Computed values

compound, space group, case, theory, remark, result, observed
Pb3SnO6, R-3, "Bi_Sn center, 1 out of 4", r2SCAN, -, unit-cell parameter a 5.973 angstrom; lattice parameter c 14.35 angstrom; average distance from the dopant site to its 6 nearest neighbors 2.139 angstrom; lattice volume change on a per-atom basis 2.576 %, -
Na2CdBr4, Cmmm, -2.25% uniaxial deformation along [001], HSE06, -, unit-cell parameter a 8.618 angstrom; length of lattice vector b 12.01 angstrom; lattice parameter c 4.035 angstrom; mass per unit volume 3.803 g/cm³; average nearest-neighbour interatomic distance 2.847 angstrom; distance from cadmium to the closest atom in its first coordination shell 2.800 angstrom, -
CoNi2Cu3Al6, Cmmm, "Cd_Al center (8-fold site), x_Cd = 16.7%", PBEsol, -, unit-cell parameter a 6.076 angstrom; length of lattice vector b 17.52 angstrom; lattice parameter c 2.852 angstrom; average distance from the dopant site to its 8 nearest neighbors 2.716 angstrom; lattice volume change on a per-atom basis 3.816 %, -
GeSb2Se4, R-3m, -1.5% uniaxial deformation along [0001], r2SCAN+rVV10, -, unit-cell parameter a 4.019 angstrom; lattice parameter c 38.19 angstrom; mass per unit volume 5.893 g/cm³; average nearest-neighbour interatomic distance 2.793 angstrom; distance from selenium to the closest atom in its first coordination shell 2.784 angstrom; longest Se–neighbour distance in the first coordination sphere 2.992 angstrom, -
RhCoRu2Ni2, Cm, -, PBEsol, -, unit-cell parameter a 5.215 angstrom; length of lattice vector b 8.288 angstrom; lattice parameter c 6.784 angstrom; mass per unit volume 11.11 g/cm³; average nearest-neighbour interatomic distance 2.512 angstrom; β angle of the conventional unit cell 101.0 deg, -
Ga2Se2Te, I41md, -, r2SCAN, -, unit-cell parameter a 7.343 angstrom; lattice parameter c 10.82 angstrom, "a = 7.261, c = 10.72 Å (diffraction)"
olivine-type Cd2GeO4, -, -, vdW-DF2, -, unit-cell parameter a 11.525 angstrom; length of lattice vector b 6.801 angstrom; lattice parameter c 5.382 angstrom, "a = 11.12, b = 6.57, c = 5.19 Å (diffraction, on the paper's own axes)"
Ga4Al3As4Sb3, P1, "Ge_As center (site 3 of 4), 1 out of 8", r2SCAN, -, unit-cell parameter a 4.113 angstrom; length of lattice vector b 9.366 angstrom; lattice parameter c 10.23 angstrom; average distance from the dopant site to its 4 nearest neighbors 2.446 angstrom; lattice volume change on a per-atom basis 0.087 %, -
KEuGeS4, P21, -, HSE06+D3, -, unit-cell parameter a 6.484 angstrom; length of lattice vector b 6.579 angstrom; lattice parameter c 8.395 angstrom; β angle 108.00 deg, -
MoPd4Ag, Pmmm, -, r2SCAN, -, unit-cell parameter a 2.765 angstrom; length of lattice vector b 3.998 angstrom; lattice parameter c 8.300 angstrom; mass per unit volume 11.39 g/cm³; average nearest-neighbour interatomic distance 2.685 angstrom, -
C12H6Se6, C2/c, -, r2SCAN+D3(BJ), doubtful: two programs disagree under rVV10, unit-cell parameter a 24.01 angstrom; length of lattice vector b 10.60 angstrom; lattice parameter c 5.724 angstrom, "a = 24.64, b = 11.077, c = 5.64 Å (single crystal, 295.02 K, single-crystal X-ray diffraction, on the paper's own axes)"
α-Bi2O3, -, -, rev-vdW-DF2, -, unit-cell parameter a 5.910 angstrom; length of lattice vector b 8.138 angstrom; lattice parameter c 7.479 angstrom; β angle 112.42 deg, "a = 5.849, b = 8.166, c = 7.51 Å (monoclinic alpha, P21/c setting, on the paper's own axes)"
Co5Ge, P-3m1, at 10 GPa, r2SCAN, -, unit-cell parameter a 3.935 angstrom; lattice parameter c 4.838 angstrom; mass per unit volume 9.403 g/cm³; average nearest-neighbour interatomic distance 2.387 angstrom; distance from germanium to the closest atom in its first coordination shell 2.404 angstrom; longest Ge–neighbour distance in the first coordination sphere 2.419 angstrom, -
In3Ga2As2Sb3, R3m, -, r2SCAN, -, unit-cell parameter a 4.393 angstrom; lattice parameter c 53.82 angstrom; mass per unit volume 5.534 g/cm³; average nearest-neighbour interatomic distance 2.619 angstrom, -
wurtzite GaP, -, -, r2SCAN, -, unit-cell parameter a 3.840 angstrom; lattice parameter c 6.335 angstrom; mass per unit volume 4.134 g/cm³; average nearest-neighbour interatomic distance 2.357 angstrom; shortest interatomic distance d_min 2.357 angstrom, "GaP (P63mc): a = 3.839, c = 6.34 Å (nanostructure, powder X-ray diffraction); GaP (zinc blende, F-43m): density = 4.1 g/cm³ (direct measurement)"
SrTiSb, I4/mmm, +0.5% (110) biaxial strain, r2SCAN, -, unit-cell parameter a 4.391 angstrom; lattice parameter c 17.37 angstrom; mass per unit volume 5.103 g/cm³; average nearest-neighbour interatomic distance 3.029 angstrom; distance from antimony to the closest atom in its first coordination shell 2.916 angstrom; longest Sb–neighbour distance in the first coordination sphere 3.274 angstrom, -